DFT results

crystal & space group & expt. & theory & remark & result \\
\hline
Ag3SbTe3 & R3c & - & HSE06 & - & computed E_g (direct) 1.42 eV \\
Sr4Co2Ti2O11 & I4/mmm & - & r2SCAN & - & computed E_g (direct) 0.51 eV \\
M'-type DyTaO4 & - & - & HSE06 & 4f levels left out & computed E_g (direct) 6.12 eV \\
NaAuF4 & No. 140 & density 5.88 g/cm³ (KBrF4 type, powder, X-ray density) & HSE06 & - & computed E_g (direct) 4.45 eV; crystal density 5.70 g cm⁻³ \\
ZnIn2SnN4 & No. 6 & - & HSE06 & - & computed E_g (direct) 0.23 eV \\
SrSiTeO6 & No. 149 & - & HSE06 & - & computed E_g (direct) 5.61 eV \\
Li2MnSe2 & R-3m & - & r2SCAN+rVV10 & - & computed E_g (direct) 1.40 eV \\
NaPt2RhO6 & R3 & - & r2SCAN & - & computed E_g (direct) 2.03 eV \\
Be2CrF6 & No. 2 & - & r2SCAN+U & - & computed E_g (direct) 3.53 eV \\
La2SnSe3 & No. 115 & - & HSE06 & - & computed E_g (direct) 0.55 eV; crystal density 6.49 g cm⁻³; energy relative to competing phases 120 meV atom⁻¹ \\
ScTaO4 & No. 30 & - & HSE06 & - & computed E_g (direct) 5.27 eV \\
LiBaVO4 & No. 173 & - & PBE & - & computed E_g (direct) 3.88 eV \\
SnI2F2 & No. 13 & - & HSE06 & - & computed E_g (direct) 2.00 eV \\
SiHI & No. 11 & - & HSE06 & - & computed E_g (direct) 2.21 eV \\
NaBeP & No. 194 & - & HSE06 & - & computed E_g (direct) 2.47 eV; crystal density 2.04 g cm⁻³ \\
FeOsO4 & No. 30 & - & r2SCAN+U & - & computed E_g (direct) 0.50 eV \\
Cs2PdBr5 & No. 107 & - & HSEsol & - & computed E_g (direct) 1.64 eV; crystal density 4.32 g cm⁻³; energy relative to competing phases 46 meV atom⁻¹ \\
BeHCl & C2221 & - & HSE06 & - & computed E_g (direct) 7.02 eV \\
Ba2PdO2Cl2 & No. 139 & - & HSE06 & - & computed E_g (direct) 1.56 eV; crystal density 5.54 g cm⁻³ \\
RbIO3 & No. 160 & band gap 4.0 eV (powder) & PBE & - & computed E_g (direct) 2.88 eV \\
Cs2CaICl3 & Cmcm & - & r2SCAN+rVV10 & - & computed E_g (direct) 4.87 eV \\
MgZn2O3 & No. 44 & MgZn2O3 (alloy, P63mc): band gap 3.99 eV (film, optical transmission) & r2SCAN & - & computed E_g (direct) 1.99 eV \\
Ba7Gd2O10 & No. 166 & - & HSE06 & - & computed E_g (direct) 3.38 eV; crystal density 6.55 g cm⁻³ \\
KFeHfTe4 & Cm & - & HSE06 & - & computed E_g (direct) 0.97 eV \\